Computed values

With DFT (r2SCAN), we obtain for Zr₃Y₄O₁₂ (P1) an ε_inf of 4.26, an ionic dielectric constant of 16.8, a refraction index of 2.06, a double refraction of 0.047, a reflectance R (hν < E_g) of 0.121 and an optical polarizability of 31.0 Å³ per formula unit.
With hybrid DFT (HSE06), we obtain for NbVO4 (P21/c) an ε_inf of 5.94, a refraction index of 2.44, a double refraction of 0.069, a reflectance R (hν < E_g) of 0.175 and an optical polarizability of 9.65 Å³ per formula unit.
Calculations on AuCuAg₂F₆ (P-1) with hybrid DFT (HSE06) yield an ε_inf of 3.37, a refraction index of 1.83, a double refraction of 0.135, a reflectance R (hν < E_g) of 0.087 and an optical polarizability of 14.3 Å³ per formula unit.
With hybrid DFT (HSE06), we obtain for Tl2SnAs2S6 (P-3) an ε_inf of 7.24, a refraction index of 2.69, a double refraction of 0.223, a reflectance R (hν < E_g) of 0.210 and an optical polarizability of 44.6 Å³ per formula unit.
With hybrid DFT (HSE06), we obtain for CoAsS (Pmn2₁) an ε_inf of 14.4, a refraction index of 3.79, a double refraction of 0.057, a reflectance R (hν < E_g) of 0.339 and an optical polarizability of 8.59 Å³ per formula unit.
Calculations on AlFeBi₂O₆ (R3) with r²SCAN+U and HSE06 yield an ε_inf of 5.64, an ionic dielectric constant of 39.7, a refraction index of 2.38, a double refraction of 0.080, a reflectance R (hν < E_g) of 0.166 and an optical polarizability of 17.2 Å³ per formula unit.
With r²SCANh, we obtain for ZnAg₂SiSe₄ (I-4) an ε_inf of 6.51, a lowest optical phonon frequency at Γ of 24 cm-1 and a frequency of the highest optical mode at the Γ point (LO–TO splitting included) of 423 cm-1.
With DFT (r2SCAN), we obtain for thortveitite-type In₂Si₂O₇ an ε_inf of 3.22, a minimum optical vibrational frequency of 110 cm-1 and a frequency of the highest optical mode at the Γ point (LO–TO splitting included) of 1213 cm-1.
With DFT (r2SCAN), we obtain for Bi2Mg4O9 (P-3c1) an ε_inf of 4.35, an ionic dielectric constant of 6.77, a refraction index of 2.09, a double refraction of 0.042, a reflectance R (hν < E_g) of 0.124 and an optical polarizability of 21.7 Å³ per formula unit.
Calculations on Al₂CaSiO₆ (Cc) with DFT (r2SCAN) yield an ε_inf of 3.00, an ionic dielectric constant of 5.86, a refraction index of 1.73, a double refraction of 0.033, a reflectance R (hν < E_g) of 0.072 and an optical polarizability of 10.0 Å³ per formula unit. Experimentally, Al2CaSiO6 (clinopyroxene, C2/c) has a refractive index of 1.735 (at 589 nm, greatest principal value).
Calculations on VCrLaCaO₆ (Pc) with hybrid DFT (HSE06) yield an ε_inf of 5.25, a refraction index of 2.29, a double refraction of 0.068, a reflectance R (hν < E_g) of 0.154 and an optical polarizability of 15.8 Å³ per formula unit.
Calculations on Cr₂GaInO₆ (R3) with hybrid DFT (HSE06) yield an ε_inf of 4.60, a refraction index of 2.15, a double refraction of 0.021, a reflectance R (hν < E_g) of 0.133 and an optical polarizability of 13.5 Å³ per formula unit.
With hybrid DFT (HSE06), we obtain for Ca2MgWN4 (Pmn21) an ε_inf of 4.47, a refraction index of 2.11, a double refraction of 0.054, a reflectance R (hν < E_g) of 0.128 and an optical polarizability of 15.8 Å³ per formula unit.
Calculations on Cd(OH)Cl (P63mc) with r²SCAN and r²SCAN+rVV10 yield an ε_inf of 3.40, an ionic dielectric constant of 4.35, a refraction index of 1.84, a double refraction of 0.061, a reflectance R (hν < E_g) of 0.088 and an optical polarizability of 6.24 Å³ per formula unit.
Calculations on NH₄Fe(HCO₂)Cl₂ (C2/c) with r²SCAN+U+rVV10 and HSE06 (remark: has imaginary modes) yield an ε_inf of 2.68, an ionic dielectric constant of 3.15, a refraction index of 1.64, a double refraction of 0.147, a reflectance R (hν < E_g) of 0.058 and an optical polarizability of 12.2 Å³ per formula unit.
Calculations on W7MoSe16 (P-6m2) with r²SCAN and r²SCAN+rVV10 yield an ε_inf of 11.9, an ionic dielectric constant of 0.16, a refraction index of 3.44, a double refraction of 1.298, a reflectance R (hν < E_g) of 0.302 and an optical polarizability of 92.8 Å³ per formula unit.
With r²SCANh, we obtain for Ti₃Bi₂O₉ (Cc) an ε_inf of 5.82, a lowest optical phonon frequency at Γ of 45 cm-1 and a frequency of the highest optical mode at the Γ point (LO–TO splitting included) of 1046 cm-1.
Calculations on FeMgF₆ (P-1) with hybrid DFT (HSE06) yield an ε_inf of 2.57, a refraction index of 1.60, a double refraction of 0.095, a reflectance R (hν < E_g) of 0.054 and an optical polarizability of 7.87 Å³ per formula unit.
Calculations on beta-MoFeO₄ with r²SCAN+U and PBEsol+U (remark: has imaginary modes) yield an ε_inf of 4.39, a refraction index of 2.10, a double refraction of 0.107, a reflectance R (hν < E_g) of 0.125, an optical polarizability of 10.5 Å³ per formula unit and a highest LO frequency of the IR-active modes of 985 cm-1.
Calculations on PuO₂ (Fm-3m) with r²SCAN and HSE06 yield an ε_inf of 5.36, an ionic dielectric constant of 12.6, a refraction index of 2.32, a double refraction of 0.000, a reflectance R (hν < E_g) of 0.157 and an optical polarizability of 5.58 Å³ per formula unit. In the lab, it shows a refractive index of 2.4 (cubic, at 589 nm).
Calculations on Cd₂HgS₃ (Cmc2₁) with hybrid DFT (HSE06) yield an ε_inf of 5.76, a refraction index of 2.40, a double refraction of 0.021, a reflectance R (hν < E_g) of 0.170 and an optical polarizability of 22.2 Å³ per formula unit.
Calculations on AgSbO₇Se₂ (Cmcm) with hybrid DFT (HSE06) yield an ε_inf of 3.75, a refraction index of 1.94, a double refraction of 0.165, a reflectance R (hν < E_g) of 0.102 and an optical polarizability of 17.1 Å³ per formula unit.
Calculations on β-WLa₂O₆ (P2₁2₁2₁) with DFT (r2SCAN) yield an ε_inf of 4.71, a lowest optical phonon frequency at Γ of 39 cm-1, a frequency of the highest optical mode at the Γ point (LO–TO splitting included) of 884 cm-1 and an average frequency of the IR-active modes of 93 cm-1.
With DFT (r2SCAN), we obtain for spinel ZnGa2O4 (Fd-3m) an ε_inf of 3.81. Experimentally, it has an electronic permittivity of 3.78 (single crystal, infrared ellipsometry).
Calculations on ZrP₂S₇ (Fddd) with hybrid DFT (HSE06) yield an ε_inf of 5.09, a refraction index of 2.26, a double refraction of 0.333, a reflectance R (hν < E_g) of 0.149 and an optical polarizability of 33.0 Å³ per formula unit.
With hybrid DFT (HSE06), we obtain for Dy₂SiO₄Se (Pbcm) an ε_inf of 4.61, a refraction index of 2.15, a double refraction of 0.021, a reflectance R (hν < E_g) of 0.133 and an optical polarizability of 14.6 Å³ per formula unit.
Calculations on Nb₂Ca₂O₇ (P-1) with DFT (r2SCAN) yield an ε_inf of 3.47, an ionic dielectric constant of 6.88, a refraction index of 1.86, a double refraction of 0.123, a reflectance R (hν < E_g) of 0.091 and an optical polarizability of 17.5 Å³ per formula unit. In the lab, Nb2Ca2O7 (phase not stated) shows a refractive index of 2.17 (single crystal, greatest principal value).
With DFT (r2SCAN), we obtain for Sr₃BO₃P (P6₃/mmc) an ε_inf of 4.39, an ionic dielectric constant of 7.48, a refraction index of 2.09, a double refraction of 0.085, a reflectance R (hν < E_g) of 0.125 and an optical polarizability of 19.3 Å³ per formula unit.
Calculations on 1:2 ordered perovskite Ta₂MgBa₃O₉ (at the r²SCAN equilibrium geometry) with r²SCAN with independent particles and HSE06's gap yield an ε_inf of 4.14.
Calculations on Ti₄Nd₂Ba₆O₁₇ (P6₃/mmc) with hybrid DFT (HSE06) yield an ε_inf of 3.91, a refraction index of 1.98, a double refraction of 0.049, a reflectance R (hν < E_g) of 0.108 and an optical polarizability of 55.5 Å³ per formula unit.
Calculations on NaHSeO₄ (P2₁/c) with hybrid DFT (HSE06) yield an ε_inf of 2.33, a refraction index of 1.53, a double refraction of 0.037, a reflectance R (hν < E_g) of 0.044 and an optical polarizability of 6.65 Å³ per formula unit.
Calculations on Ti₃Ba₄O₁₀ (I4/mmm) with DFT (r2SCAN) (remark: has imaginary modes) yield an ε_inf of 5.36, a refraction index of 2.32, a double refraction of 0.049, a reflectance R (hν < E_g) of 0.158, an optical polarizability of 33.2 Å³ per formula unit and a highest LO frequency of the IR-active modes of 652 cm-1.